DFT results

According to r2SCAN, ZnAgSr3 (P21/m) has a net magnetic moment of 0.00 μB per atom.
According to r2SCAN with HSE06 band edges, the point defect Ge_N in MgGeN2 (I-42d) has a zero phonon line (hole capture at charge -1) of 2.79 eV, a relaxation energy (hole capture at charge -1) of 0.49 eV, a mean phonon energy (hole capture at charge -1) of 66 meV, a lower bound on the Huang Rhys factor (hole capture at charge -1) of 7.4 and an emission peak if radiative (hole capture at charge -1) of 2.30 eV.
At the r2SCAN level, ordered Hf0.5Zr0.5TaGe (I4mm) shows a nearest neighbours (Ta–Ta) of 2.73 Å, a nearest neighbours (Ta–Ge) of 2.77 Å, a nearest neighbours (Zr–Ge) of 2.79 Å and a nearest neighbours (Hf–Ge) of 2.80 Å.
According to r2SCAN+rVV10, URbOBr4 (C2/m) has a mean electron effective mass of 17.00 electron masses.
According to r2SCAN, TaVW6 (Cmmm) (remark: metallic, and in good metals electrons carry most of the heat) has a bulk over shear modulus of 2.25, a longitudinal sound speed of 5.13 km/s, a transverse sound speed of 2.71 km/s, a mean sound speed of 3.03 km/s, a Debye temperature of 359 K and a minimum lattice thermal conductivity of 0.93 W/(m K).
At the HSE06 + SOC level, mobile electrons in Ta2Sr2O7 (Cmcm) shows a Seebeck coefficient at 300 K (doping 1e+18 per cm³) of -502 μV/K, a Seebeck coefficient at 300 K (doping 1e+19 per cm³) of -306 μV/K, a Seebeck coefficient at 300 K (doping 1e+20 per cm³) of -130 μV/K and a Seebeck coefficient at 300 K (doping 1e+21 per cm³) of -34 μV/K.
At the HSE06+D3 level, α-Cr (remark: in its own antiferromagnetic order) shows a net magnetic moment of 0.00 μB per atom.
At the r2SCAN shifted to the HSE06 gap level, Na5Li3Br8 (R-3m) shows an onset of direct absorption at 1 per μm of 5.61 eV, a calculated onset above band gap of 0.01 eV, an onset of direct absorption at 10 per μm of 6.30 eV, a direct absorption at 589 nm of 0.00 per μm and an efficiency of an ideal solar cell 0.5 μm thick by direct absorption of 0.0 %.
According to LDA, RhW5Ti6 (Immm) (remark: doubtful: it includes the strain energy of another functional's geometry) has a formation energy of -0.12 eV per atom.
According to r2SCAN, CuAu2PSe4 (I-4) has a formation energy of -0.02 eV per atom.
According to r2SCAN, Ni12BaB6 (R-3m) has a volume of 10.4 Å³ per atom. Measurements on it find a volume of 10.65 Å³/atom (diffraction).
At the r2SCAN level, In2AgMg9 (P4/mmm) shows a states at the Fermi level of 0.39 per eV per atom.